Simulation summary

| formula | symmetry | system | measured | theory | remark | result |
|---|---|---|---|---|---|---|
| GaAl₂N₃ | I4̄m2 | - | - | PBEsol | - | B_0 198 GPa |
| 2H-CuGaO2 | P63/mmc | - | CuGaO2 (rhombohedral delafossite, R-3m): highest zone-centre phonon = 729 cm⁻¹ (Raman spectroscopy) | PBEsol | without LO-TO splitting | highest optical phonon frequency at Γ 755 cm⁻¹ |
| Zr2SnGeO8 | I-42m | - | - | PBE | - | calculated VBM–CBM gap 2.59 eV |
| zinc-blende AlAs | - | -4.5% biaxial strain in the (001) plane, other dimensions held | unstrained AlAs (F-43m): static permittivity = 10.06 (300 K, derived from the measured refractive index) | PBE | - | static relative permittivity 10.8 |
| Li₂ZnCl₄ | I4̄2m | - | - | r2SCAN+rVV10 | - | magnetic moment per atom 0.00 Bohr magnetons per atom |
| YPt₅Al₂ | I4/mmm | - | - | r2SCAN | - | rms Fermi velocity 7.35 10⁵ m/s |
| Sc(SO₄)Br | Pnma | - | - | r2SCAN+rVV10 | - | heat of formation -2.20 eV/atom |
| Ag2GeS3 | Cmc21 | (010) surface, 3.5 Å film | - | PBEsol | - | conduction band minimum below the vacuum level 3.75 eV |